| Crystal | Symmetry | System | Method | Result | expt. |
|---|---|---|---|---|---|
| cubic LaMn3Fe4O12 | Im-3 | - | r2SCAN+U | magnetic moment 0.00 μB/atom | - |
| orthorhombic MnCoB2 | Pmc2_1 | - | r2SCAN with spin–orbit coupling | magnetocrystalline anisotropy constant 0.22 MJ/m³; magnetocrystalline energy 0.043 meV per magnetic atom; magnetic hardness parameter 0.62; theoretical maximum energy product 140 kJ/m³; spin contribution to the magnetization 0.84 T | Co0.5Mn0.5B (alloy, Pnma): saturation moment per atom 0.4245 μB (VSM) |
| pyrochlore Lu2V2O7 | - | - | r2SCAN+U | saturation magnetisation μ_0M_s 0.19 T | saturation moment per atom 0.169 μB (pyrochlore, 4.2 K) |
| infinite-layer CaCuO2 | - | - | r2SCAN meta-GGA | magnetic moment 0.00 μB/atom | - |
| monoclinic Y2CoSi2 | C2/m | - | r2SCAN meta-GGA | elastic modulus c46 4.3 GPa | - |
| monoclinic RhBiSb | P2_1/c | - | r2SCAN meta-GGA | nearest-neighbour Rh–Sb distance 2.60 Å; nearest-neighbour Rh–Bi distance 2.77 Å | - |
| orthorhombic Ca3ZnAl4O10 | Pca2_1 | - | r2SCAN meta-GGA | V/N 12.7 A^3/atom | - |
| monoclinic Sr3Ir4Zn2 | C2/m | - | r2SCAN meta-GGA | real part of the dielectric function at 633 nm 4.4; imaginary dielectric function ε2(633 nm) 17 | - |
| monoclinic Cs3TlSe3 | C2/m | - | r2SCAN+rVV10 shifted to the HSE06 gap | long-wavelength index of refraction 2.12; high-frequency dielectric constant ε∞ 4.51; 589 nm refractive index 2.32; long-wavelength birefringence 0.141; Δn at 589 nm 0.203; E_onset (direct absorption, α = 1/μm) 2.52 eV | - |
| SrMgCuSn2 | I-4m2 | - | r2SCAN meta-GGA | 4d-projected local density of states at the Fermi level per eV per strontium atom 0.18; 3d-projected local density of states at the Fermi level per eV per copper atom 0.087; 5s-projected local density of states at the Fermi level per eV per tin atom 0.021; 5p-projected local density of states at the Fermi level per eV per tin atom 0.35 | - |
| ZrSiC2 | P3m1 | neutral Li interstitial, 36-atom cell, from the pure elements | PET-OMat-S (machine-learned potential) | energy of formation -0.13 eV | - |
| orthorhombic MoMnB3 | Cmcm | - | r2SCAN meta-GGA | interband part of Im ε(ω) at a photon energy of 0.5 eV 65; interband part of Im ε(ω) at a photon energy of 0.75 eV 48; interband part of Im ε(ω) at a photon energy of 1 eV 46; interband part of Im ε(ω) at a photon energy of 1.25 eV 40; interband part of Im ε(ω) at a photon energy of 1.5 eV 37; interband part of Im ε(ω) at a photon energy of 2 eV 22 | - |
| trigonal BaPaMoO6 | P-31c | - | r2SCAN meta-GGA | hole effective density of states (Nv) at room temperature 8.5e+20 per cm³; E(VB) − E(VB−1) in the spin channel of the valence-band maximum 0.00 eV; ΔE to VB top of opposite spin 2.51 eV | - |
| monoclinic Sr2Zn2P3 | C2/m | - | GW (G₀W₀@r2SCAN) | calculated smallest direct band-gap energy Eg,dir 1.08 eV; QP weight at the VBM 0.76; Z factor at the conduction band edge 0.78; calculated band-gap energy (incl. SOC) 1.04 eV; calculated SOC-corrected minimum direct gap 1.08 eV | - |
| cubic TiTaNbIr | F-43m | -1.5% (001) biaxial strain, out-of-plane dimension fixed | DFT (PBEsol) | density of states within about 0.2 eV of the Fermi energy 0.695 states/eV per atom; Fermi-surface average of vF 3.865 10⁵ m/s; strain energy 11.91 meV atom⁻¹; mean biaxial stress (tension positive) -8.467 GPa | - |
| C20H18CdN8O10 | P-1 | - | r2SCAN+rVV10 | nearest-neighbour Cd–O distance 2.28 Å | - |